Calculated properties

At the DFT-r2SCAN level, PdAu5Zn4 (space group P4/mmm) shows a formation energy of -0.22 eV/atom.
At the DFT-r2SCAN level, Sr2PbS3 (space group Immm) shows a formation energy of -1.89 eV/atom.
According to DFT-HSE06, AgSnSb (space group P3m1) (remark: doubtful: it includes the strain energy of another functional's geometry) has a formation energy of 0.16 eV/atom.
According to DFT-r2SCAN, InNbWN4 (space group Cm) has a formation energy of -0.56 eV/atom.
According to DFT-HSE06, CsRb3Te2 (space group P-4m2) (remark: doubtful: it includes the strain energy of another functional's geometry) has a formation energy of -1.12 eV/atom.
According to DFT-r2SCAN, CuRu2O6 (space group P42/mnm) has a formation energy of -1.00 eV/atom.
At the LAK level, Ca2Sn2SiP (space group P4mm) (remark: doubtful: it includes the strain energy of another functional's geometry) shows a formation energy of -0.39 eV/atom.
According to DFT-r2SCAN, CaRh2TeO6 (space group R3) has a formation energy of -1.41 eV/atom.
At the vdW-DF3-opt2 level, Heusler Ni2TiGa (space group Fm-3m) shows a formation energy of -0.55 eV/atom. Measurements on it find a formation enthalpy of -170 kJ/mol (298 K, direct reaction calorimetry).
At the DFT-r2SCAN level, PtCuAu2 (space group P4mm) shows a formation energy of -0.06 eV/atom.
According to DFT-r2SCAN, Ni12Pt12B (space group Fmmm) has a formation energy of -0.12 eV/atom.
According to DFT-r2SCAN, YAl13N14 (space group C222) has a formation energy of -1.55 eV/atom.
At the MACE-MPA-0 (machine-learned potential) level, CrRh2Ge (space group I4/mmm) shows a formation energy of -0.33 eV/atom.
At the DFT (LDA) level, stannite-type Cu2HgSnSe4 shows a formation energy of -0.25 eV/atom.
According to BLYP, monoclinic CrCl3 (remark: it relaxed far from the starting structure) has a formation energy of -1.22 eV/atom. As measured, CrCl3 (C2/m) has a formation enthalpy of -560 kJ/mol, or -1.45 eV/atom (monoclinic).
At the DFT-PBEsol level, ScHfIn (space group P4/nmm) shows a formation energy of -0.23 eV/atom.
According to r²SCAN+rVV10, Y8BTe3Se3 (space group R-3m) has a formation energy of -1.50 eV/atom.
According to r²SCAN+rVV10, C10H14O5 (space group Cc) has a formation energy of -0.42 eV/atom.
According to r²SCAN+rVV10, Ca2P2S6 (space group R-3) has a formation energy of -1.19 eV/atom.
At the r²SCAN+rVV10 level, Ra4TeSe3 (space group Pmmm) shows a formation energy of -2.17 eV/atom.
According to DFT-r2SCAN, Fr2NaYbF6 (space group Fm-3m) has a formation energy of -3.44 eV/atom.
According to r²SCAN+U, LiMnOF (space group P3m1) has a formation energy of -2.46 eV/atom.
At the DFT-HSE06 level, W2VSi2Ge (space group Cmmm) (remark: doubtful: it includes the strain energy of another functional's geometry) shows a formation energy of 0.16 eV/atom.
At the DFT-r2SCAN level, YSi (space group Cmcm) shows a formation energy of -0.87 eV/atom.
According to DFT-r2SCAN, LiY6Al3Se14 (space group P3) has a formation energy of -1.76 eV/atom.
At the r²SCAN+U level, V5O12 (space group C2) shows a formation energy of -2.28 eV/atom.
At the DFT-r2SCAN level, Ca2La2O5 (space group I4/mmm) shows a formation energy of -3.27 eV/atom.
At the PET-OMAD-S (machine-learned potential) level, Ba6As3P (space group Cm) shows a formation energy of -1.04 eV/atom.
According to r²SCAN+D3(BJ), Cd6TiO8 (space group Fm-3m) has a formation energy of -1.66 eV/atom.
According to DFT-r2SCAN, ErCuSn (space group P63/mmc) has a formation energy of -0.61 eV/atom.
According to DFT-r2SCAN, A-site-ordered perovskite BaLaCo2O6 (space group P4/mmm) has a formation energy of -2.22 eV/atom.
According to DFT-r2SCAN, Sc2O3 (space group Pmma) has a formation energy of -3.74 eV/atom. Experiment gives Sc2O3 (cubic, Ia-3) a formation enthalpy of -1908.3 kJ/mol, or -3.9556 eV/atom (298 K).